HfPtS2Te2, sheet, +1.5% uniaxial strain along a shortest lattice vector | DFT (PBE) (remark: doubtful) | density of states within about 0.2 eV of the Fermi level: 0.295 states/eV per atom
SnS2 (tin(IV) sulfide) [P4_2/nmc, No. 137], (001) surface plane | r2SCAN+rVV10 | surface ionization energy: 6.41 eV; vs measured: SnS2 (2H polytype, hexagonal layered, P-3m1): surface ionisation energy = 6.44 eV (single crystal, (001) face, 300 K, XPS valence band and secondary electron cut-off)
Ni2ScZr3 [Cmcm, No. 63] | r2SCAN meta-GGA | density: 6.59 g/cm³ | cohesive energy: 5.34 eV/atom | states at Fermi level: 1.10 per eV per atom
C2N2S2 (thiocyanogen) [C2/c, No. 15] | r2SCAN+D4 | energy of formation: 0.54 eV/atom
Na5Lu6AuS12 [C2] | r2SCAN meta-GGA | density: 5.46 g/cm³ | energy above competing phases: 28 meV/atom | cohesive energy: 4.90 eV/atom
ClI5PtTl2 [P2_1, No. 4] | r2SCAN+rVV10 | calculated band gap: 0.95 eV
1.1-µm-thick Al3GaAs4 layer doped at 1 × 10¹⁵ cm⁻³ | DFT (PBEsol) | energy above the binaries: 3.2 meV per atom
K2AgBSe4 [P-1] | HSE06 hybrid DFT | calculated band gap: 2.16 eV
BaRuSi [P4/nmm, No. 129] | r2SCAN meta-GGA | bulk modulus: 24 GPa
BaNi2S2 [I4/mmm] | r2SCAN meta-GGA (remark: the magnetic order is undecided) | largest atomic moment: 0.92 μB | magnetisation: 0.26 T | size of the spin polarisation at Fermi level: 100 % | lead of parallel spins over the best other order: 1 meV per magnetic atom
Ca5Pd2 [C2/c, No. 15], H_i center | r2SCAN meta-GGA | binding energy of one added H atom: 0.72 eV | volume that one added H atom takes up: -8.1 Å³ | change of the cell's net moment with one H atom added: 0.00 μB
Rh3Sn [Pm-3m] | r2SCAN meta-GGA | density: 11.75 g/cm³ | cohesive energy: 5.14 eV/atom | states at Fermi level: 0.89 per eV per atom
NbH2 [Fm-3m], on the lattice of VH2 | r2SCAN meta-GGA | phonon-limited resistivity at 300 K: 6.6 μΩ cm
CsP2PdRb [Cmcm, No. 63] | r2SCAN+rVV10 | calculated band gap: 1.08 eV
RbCuH2 [Immm] | r2SCAN meta-GGA | energy of formation: -0.20 eV/atom
Ba2O6PtTh [Fm-3m, No. 225] | HSE06 hybrid DFT | calculated least direct gap: 4.19 eV | density: 8.59 g/cm³
SrTa2O6 [P4/mmm] | r2SCAN meta-GGA | density: 7.35 g/cm³ | cohesive energy: 7.13 eV/atom
IrPt3 [P-6m2, No. 187] | DFT (PBEsol) | phonon-limited resistivity at 300 K: 21.5 μΩ cm
AuCl (gold monochloride) [Cmme, No. 67] | r2SCAN+rVV10 | calculated band gap: 2.01 eV
Al3In [I4/mmm] | DFT-LDA | volume: 18.0 Å³/atom
Li4HfAs2 [R-3m] | the learned potential PET-MAD, at its own relaxed structure and not DFT's | volume in a learned potential, at its own relaxed structure: 15.32 Å³ per atom | formation energy in a learned potential, at its own relaxed structures: -0.669 eV per atom | energy above rivals in a learned potential, at its own relaxed structures: 201 meV per atom
Na4BaTe2 [R-3m] | r2SCAN+rVV10 | ratio of the second-greatest to the greatest of the three principal plasma energies: 1
Li3MnN2 [I-42d] | r2SCAN meta-GGA | largest atomic moment: 2.97 μB | magnetisation: 0.00 T | lead of parallel spins over the best other order: -68 meV per magnetic atom
Si3Ge5 [P-43m] | GFN1-xTB (tight binding) | volume: 23.4 Å³/atom
ZrTiCl2F2 [P-6m2], 1 + 1 superlattice | SCAN | calculated band gap: 0.00 eV
fluorite-type strontium chloride [Fm-3m, No. 225], at 1 GPa | GW (G0W0 from LDA) | calculated smallest direct gap: 8.134 eV; vs measured: SrCl2 (Fm-3m) at ambient pressure: band gap = 7.5 eV (Cl K and L2)
CaZrN2 [R-3m] | r2SCAN meta-GGA | calculated least direct gap: 1.48 eV
Ta2Sn [Pnma] | r2SCAN meta-GGA | calculated band gap: 0.00 eV
Cr2B [Fddd] | r2SCAN meta-GGA | density: 6.80 g/cm³ | energy above competing phases: 58 meV/atom | cohesive energy: 4.61 eV/atom | states at Fermi level: 0.53 per eV per atom; vs measured: density = 6.53 g/cm³ (orthorhombic, calculated from lattice constants)
F3NbO3V [C2, No. 5] | r2SCAN+rVV10 | density: 2.96 g/cm³ | cohesive energy: 5.79 eV/atom
Mg2CdIn [P4/mmm] | r2SCAN meta-GGA | density: 5.24 g/cm³ | energy above competing phases: 8 meV/atom | cohesive energy: 1.83 eV/atom | states at Fermi level: 0.34 per eV per atom
In2SnTe4Zn [P3m1, No. 156] | r2SCAN+rVV10 | volume: 33.3 Å³/atom